First-principles data

an estimate of Ce³⁺'s light (PBEsol ΔSCF and a learned potential's force constants) gives CaScBO₄ (space group #62) a Ce(III) luminescence Stokes shift (est.) of 0.37 eV and an est. emission FWHM per band (Ce³⁺ doublet, 300 K) of 252 meV.
an estimate of Ce³⁺'s light (PBEsol ΔSCF and a learned potential's force constants) gives NaAcN₂H₂ (space group #8) a Ce(III) luminescence Stokes shift (est.) of 0.35 eV and an est. emission FWHM per band (Ce³⁺ doublet, 300 K) of 256 meV.